First-principles data

We ran r²SCAN on NiPd<sub>2</sub>Sn<sub>4</sub> [#166] and found that its average volume per atom is 20.2 Å³/atom. When Ti<sub>5</sub>Pd<sub>4</sub>In [#47] is calculated with r²SCAN, the average volume per atom is 16.2 Å³/atom. When CsRb<sub>2</sub>ReO<sub>4</sub> [#82] (+1.6% (001) biaxial strain) is calculated with OFR2, the average volume per atom is 21.6 Å³/atom. We ran r²SCAN on Y<sub>6</sub>AgS<sub>5</sub> [#12] and found that its average volume per atom is 21.9 Å³/atom. We ran r²SCAN on Y<sub>3</sub>RuO<sub>6</sub> [#148] and found that its average volume per atom is 13.0 Å³/atom. We ran r²SCAN on CdCrPa<sub>2</sub>O<sub>8</sub> [#82] and found that its average volume per atom is 12.6 Å³/atom. When Fe<sub>2</sub>P<sub>2</sub>N<sub>3</sub>Br<sub>3</sub> [#1] is calculated with rVV10, the average volume per atom is 20.5 Å³/atom. When Ca2SnO4 (Pbam) is measured, the volume is 13.02 Å³/atom (diffraction). We ran r²SCAN on Ca2SnO4 [Pbam] and found that its average volume per atom is 13.0 Å³/atom. When Ti4AuAl11 [I4/mmm] is calculated with r²SCAN, the average volume per atom is 15.5 Å³/atom. When Pd<sub>4</sub>Ge [#125] is calculated with r²SCAN+SOC, the average volume per atom is 15.7 Å³/atom. We ran r²SCAN+SOC on Hf4AgN2S [P-6m2] and found that its average volume per atom is 15.1 Å³/atom. When HgAl<sub>4</sub> [#11] is calculated with r²SCAN, the average volume per atom is 18.0 Å³/atom. When a randomly substituted solid solution of AgIn<sub>0.25</sub>As<sub>0.75</sub>Se<sub>2</sub> [#166] is calculated with r²SCAN (remark: The cell didn't keep the structure that is given, since it was strained by 4%, so its values are those of a distorted form), the average volume per atom is 23.3 Å³/atom. When Si<sub>2</sub>CGe [#42] is calculated with GGA-PBEsol, the average volume per atom is 16.3 Å³/atom. When WSi [P4/nmm] (+2% uniaxial strain along [100]) is calculated with r²SCAN, the average volume per atom is 14.1 Å³/atom. When Ca<sub>2</sub>GaGeN [#11] is calculated with r²SCAN+rVV10, the average volume per atom is 19.9 Å³/atom. When Ru<sub>7</sub>C [#164] is calculated with r²SCAN, the average volume per atom is 12.6 Å³/atom. We ran GGA-PBEsol on MoFe3Si2 [P4/mmm] and found that its average volume per atom is 11.0 Å³/atom. We ran HSE06 on NaFeAlH<sub>6</sub> [#149] (-0.75% (0001) biaxial strain) and found that its average volume per atom is 8.9 Å³/atom. When VCo<sub>2</sub>Al<sub>3</sub> [#123] is calculated with r²SCAN, the average volume per atom is 12.5 Å³/atom. When Bi<sub>2</sub>HgPdO<sub>6</sub> [#146] is calculated with r²SCAN, the average volume per atom is 14.2 Å³/atom. When LuTa3O9 [P21/m] is calculated with r²SCAN+rVV10, the average volume per atom is 12.0 Å³/atom. When Ag<sub>2</sub>AuF<sub>6</sub> [#84] is calculated with r²SCAN, the average volume per atom is 17.0 Å³/atom. When LiOsO4 [P2/c] is calculated with r²SCAN, the average volume per atom is 10.9 Å³/atom. When La3RhSe2 [I4/mmm] is calculated with HSEsol+SOC, the average volume per atom is 27.1 Å³/atom. Experiment gives Mg2Ni (P6222) a volume of 17.25 Å³/atom (diffraction). When Mg2Ni [I4/mmm] is calculated with r²SCAN, the average volume per atom is 16.5 Å³/atom. When CeNi<sub>3</sub>Zn<sub>2</sub> [#191] is calculated with r²SCAN, the average volume per atom is 14.9 Å³/atom. We ran HSE06 on strontium scandate [#62] and found that its average volume per atom is 12.4 Å³/atom. We ran CHGNet 0.3.0 (machine-learned potential) on SrGeV<sub>2</sub>O<sub>8</sub> [#12] and found that its average volume per atom is 14.6 Å³/atom. When C<sub>7</sub>H<sub>4</sub>BrN<sub>3</sub>O<sub>2</sub> [#14] is calculated with r²SCAN+rVV10, the average volume per atom is 11.6 Å³/atom. We ran r²SCAN on BaLaNbO5 [P212121] and found that its average volume per atom is 14.8 Å³/atom. When Li<sub>3</sub>Bi<sub>2</sub>NpSe<sub>6</sub> [#12] is calculated with r²SCAN, the average volume per atom is 24.5 Å³/atom.